Computed values

Cu₂NbSn₄Zr (space group P4mm), 119Sn Mössbauer effect by r2SCAN meta-GGA -> average Mössbauer isomer shift (IS) referenced to CaSnO₃ or SnO₂ 1.78 mm/s
LaMgPt (space group Pnma) by r2SCAN meta-GGA -> reflectance at 450 nm 47 %, reflectance at 550 nm 55 %, reflectance at 633 nm 55 %, reflectance at 650 nm 55 %
alpha-O₂Te by TM -> atomic volume 14 A^3/atom; vs expt.: volume 14.70 Å³/atom (diffraction)
Mg₂N₄SiSn (space group I4̄2m) by PET-OMAD-S+D3(BJ) (machine-learned potential) -> formation energy per atom -0.9 eV per atom
Ag₃CuSr₂ (space group Fmmm) by r2SCAN meta-GGA -> volume-specific absorption cross-section σ_abs/V of a small sphere in H₂O (400–700 nm) 30 μm²/μm³, volume-specific absorption cross-section σ_abs/V of a small sphere in H₂O (700–1350 nm) 9.3 μm²/μm³
Au₂O₇Te₂ (space group Pba2) by r²SCAN+rVV10 -> slope of Eg versus pressure -37.2 meV/GPa, calculated V(dE_g/dV) 1.32 eV, calculated volume deformation potential of the minimum direct band gap 1.37 eV, inverse volume compressibility 35.6 GPa
Cu₄Mg₈Y (space group I4/mmm) by r2SCAN meta-GGA -> calculated band-gap energy 0.0 eV
GeMg₄Rh (space group C2/c) by r2SCAN meta-GGA -> theoretical density 3.67 g/cm³
Mn₃PtS₈ (space group R3̄m) by r²SCAN+rVV10 shifted to the HSE06 gap -> calculated absorption onset relative to the band gap 0.36 eV, direct absorption edge (α = 10 μm⁻¹) 1.50 eV, direct contribution to the absorption coefficient at 589 nm 39 per μm, maximum theoretical PV efficiency for a 0.5-micrometer-thick absorber (direct absorption only) 22.4 %
C₂CoTi (space group P4/nmm) by r2SCAN meta-GGA -> density of states within about 0.2 eV of the Fermi energy 0.553 states/eV per atom
O₇Sr₂V₂ (space group Cmc2₁) by r2SCAN meta-GGA -> Bader partial charge averaged over Sr sites 1.66 e, Bader partial charge averaged over V sites 2.31 e, Bader partial charge averaged over O sites -1.14 e
AlNiO₈W₂ (space group P1) by r²SCAN+U -> net spin moment 0.0 μB/atom